We ran DFT (r2SCAN) on Zn(BF4)F (space group C2/c) and found that its heat of formation is -2.9 eV atom⁻¹. When BaIr2P2 (space group I4/mmm) is calculated with DFT-PBEsol, the volume per atom is 19 Å³ per atom. In experiments on it, the volume is 19.58 Å³/atom (diffraction). When theta-copper dialuminide (space group I4/mcm) is calculated with DFT (r2SCAN), the orientation-averaged linear expansion coefficient α(300 K) is 14.7 ppm/°C, the mean CLTE, 300 K to 1000 K is 15.8 ppm/°C, the full-QHA average linear expansion coefficient α at 300 K is 15.9 ppm/°C, the electronic component αe of the coefficient of thermal expansion is 0.1 ppm/°C, the Grüneisen parameter γ at 300 K is 1.86 and the thermal pressure coefficient at 300 K is 4.9 MPa/K. In the lab, it shows a linear thermal expansion coefficient of 16.1 10⁻⁶/K. When low-temperature trithallium lead pentabromide is calculated with r2SCAN+rVV10 and r2SCAN, the effective e33 along the optimum direction is 0.03 C/m², the longitudinal d_max is 1.3 pC/N, the maximum piezoelectric strain constant in shear is 7.6 pC/N, the hydrostatic piezoelectric strain coefficient (magnitude) is 0.0 pC/N, the maximum g33 over all directions is 6.3 mV m/N and the largest squared electromechanical coupling coefficient for thickness vibration is 0.0 %. When a Ba monovacancy (VBa) in Ba4Sn3O10 (space group I4/mmm) (crystallographic site 4e, x/a = 0, y/b = 0, z/c = 0.3) is calculated with r2SCAN with HSE06 band edges (remark: further charges may be stable), the no-phonon line energy for electron trapping by the defect in charge state -1 is 2.08 eV, the lattice reorganization energy λ (e⁻ capture, initial q = -1) is 0.85 eV, the ⟨ħω⟩ (e⁻ capture, initial q = -1) is 46 meV, the lower bound to the Huang-Rhys S factor for electron capture at a centre in charge state -1 is 18.5, the classical nonradiative multiphonon (NMP) barrier for electron capture in charge state -1 is 0.44 eV and the emission peak energy for radiative electron capture in charge state -1 is 1.22 eV. When CaHg3F8 (space group Pm-3m) is calculated with DFT-PBEsol (remark: doubtful: two programs disagree under PBEsol), the mean Gruneisen parameter ⟨γ⟩ (300 K) is 2.352. When Sc6Mg6ReAu11Sn12 (space group Pm) is calculated with DFT-PBEsol, the incompressibility is 89 GPa. We ran PET-OMat-S (machine-learned potential) on TiPtZn (space group P4mm) and found that its G_Hill is 65.01 GPa, its VRH-averaged elastic modulus E is 168.2 GPa, its stiffness matrix element C11 is 218.6 GPa, its stiffness matrix element C12 is 94.23 GPa, its stiffness matrix element C13 is 102.6 GPa and its stiffness matrix element C33 is 187.0 GPa.